Simulation summary

[PBE] CoAl₂O₄ (cobalt(II) aluminate) [Fd-3m, cubic], +2.4% biaxial strain in the (001) plane: largest single-site spin moment (m_max) = 2.679 Bohr magnetons [observed: unstrained CoAl2O4 (spinel, Fd-3m): ordered moment = 1.9 μB (for Co, collinear, along [001])]
[r2SCAN] SrSi₂ (strontium disilicide) [P6/mmm, hexagonal], on the lattice of SrGa2: basal-plane resistivity scaling figure of merit (ρ0λ) = 9.193 10⁻¹⁶ Ω m², product of resistivity and electron mean free path along the c direction = 35.71 10⁻¹⁶ Ω m²
[r2SCAN] BaBrO₂(ClO₂) [Cm, monoclinic]: ΔHf = -0.80 eV/atom
[LAK] ordered ZnS₀.₅Te₀.₅ [R3m, rhombohedral]: calculated lowest direct band-gap energy E_dir = 1.022 eV
[mBJ] cubic gallium(III) antimonide, +1% biaxial strain in the (110) plane: calculated lowest direct band-gap energy E_dir = 0.698 eV [observed: unstrained GaSb (zincblende, F-43m): band gap = 0.75 eV (300 K, direct)]
[HSE06] Mg₂Si (dimagnesium silicide) [Fm-3m, cubic]: net magnetic moment μ = 0.00 Bohr magnetons per atom
[PBEsol] TiRu₃Al₂ [P-3m1, trigonal]: minimum optical phonon frequency ω_min at the Γ point (imaginary modes negative) = 176.4 cm^-1, basal-plane ρe-ph at 300 K = 14.11 μΩ cm, phonon-limited resistivity along the c axis at 300 K = 17.37 μΩ cm, λ = 0.268, 300 K electron mean free path = 8.131 nm
[r2SCAN] YBeAl₃ [I4mm, tetragonal]: volume = 17.4 Å³/atom
[r2SCAN+rVV10, harmonic] CaZrF6 [P21/m]: lowest zone-center optical phonon frequency from r2SCAN (imaginary modes shown as negative) = 125 cm^-1, r2SCAN maximum zone-center phonon frequency without the nonanalytic correction = 573 cm^-1, lowest phonon frequency at cell-doubling wave vectors from r2SCAN (negative values denote imaginary modes) = 67 cm^-1, largest imaginary phonon frequency (r2SCAN, given as negative, 0 if none) = 0 cm^-1, ω_max (r2SCAN) = 631 cm^-1, first moment of the normalized r2SCAN phonon density of states = 295 cm^-1 [observed: CaZrF6 (Fm-3m): highest zone-centre phonon = 637 cm⁻¹ (powder, 295 K, micro-Raman)]
[r2SCAN+rVV10] BaLuTe₂ [R-3m, rhombohedral]: ΔHf = -1.69 eV/atom
[r2SCAN+rVV10] IrBr₃ (iridium tribromide) [C2/m, monoclinic]: mass per unit volume = 6.85 g/cc, energy relative to competing phases = -138 meV per atom, cohesive energy = 3.40 eV/atom [observed: density = 6.82 g/cm³ (monoclinic, 298 K), cohesive energy = 3.06 eV per atom (heats of formation)]
[PBE] cubic perovskite BaMoO₃ [Pm-3m, cubic]: maximum local moment m_max = 0.19 Bohr magnetons, saturation magnetization = 0.00 T, magnitude of the spin polarization at the Fermi level = 0.0 %, energy of the lowest non-ferromagnetic order relative to the ferromagnetic state = -1 meV per magnetic atom